DFT (r2SCAN) gives PaPd2Sn (Fm-3m, #225) a compression modulus of 140 GPa.
DFT (r2SCAN) predicts that CaPt3Ge (P4/nmm, #129) has a compression modulus of 145 GPa.
DFT (r2SCAN) gives Sr4Fe4O11 (Cmmm) a compression modulus of 150 GPa.
DFT (r2SCAN) gives YIrGa2 (Cmcm, #63) a compression modulus of 106 GPa.
DFT (r2SCAN) predicts that Co6Sn2B (Fm-3m, #225) has a compression modulus of 167 GPa.
PBE, Reuss's bound, as under hydrostatic pressure predicts that alpha-Li2IrO3 (C2/m, #12) has a compression modulus of 114 GPa. As measured, Li2IrO3 (C2/m) has a bulk modulus of 106 GPa (single crystal, synchrotron single-crystal XRD to 3.8 GPa).
r2SCAN+rVV10 gives ordered Hf0.25Ti0.75O2 (Cm, #8) a compression modulus of 191 GPa.
r2SCAN+rVV10 predicts that NaSmTe2 (R-3m, #166) has a compression modulus of 33 GPa.
DFT (r2SCAN) predicts that Cr4AlC2P (P-6m2, #187) has a compression modulus of 146 GPa.
r2SCAN+rVV10 gives LaRh4Bi12 (Im-3, #204) a compression modulus of 81 GPa.
DFT (r2SCAN) predicts that Th3N4 (R-3m, #166) has a compression modulus of 155 GPa.
DFT (r2SCAN) predicts that BiNiTe (Pmn2_1, #31) has a compression modulus of 80 GPa.
r2SCAN+D4, Reuss's bound, as under hydrostatic pressure predicts that K2Mg(CO3)2 (R-3m) has a compression modulus of 57 GPa. Experiment gives it a bulk modulus of 57 GPa (single crystal, synchrotron single-crystal XRD in a diamond-anvil cell).
DFT (r2SCAN) predicts that TaV2C2 (R-3m, #166) has a compression modulus of 252 GPa.
DFT (r2SCAN) gives Nb2Se (C2/m, #12) a compression modulus of 128 GPa.
r2SCAN+rVV10 gives Nb2Te9 (P-1, #2) a compression modulus of 19 GPa.
r2SCAN+rVV10 predicts that BaAu2AsSe4 (I222, #23) has a compression modulus of 33 GPa.
r2SCAN+rVV10 gives C30H28Co2N6O10 (P-1, #2) a compression modulus of 26 GPa.
DFT (r2SCAN) gives Ca2Rh4InSb3 (P-4m2) a compression modulus of 109 GPa.
r2SCAN+rVV10 predicts that AgGa5Te8 (P-42m, #111) has a compression modulus of 36 GPa.
DFT (r2SCAN) predicts that SrIn2O4 (Pnma) has a compression modulus of 147 GPa.
DFT (r2SCAN) predicts that NiPt3 (Pmmm) has a compression modulus of 250 GPa.
rev-vdW-DF2 gives CoBr2 (P-3m1) a compression modulus of 24 GPa. When it is measured, the bulk modulus is 24.9 GPa.
r2SCAN+U predicts that Fe2O3 (C2/m) has a compression modulus of 173 GPa. As measured, Fe2O3 (corundum, R-3c) has a bulk modulus of 206.6 GPa.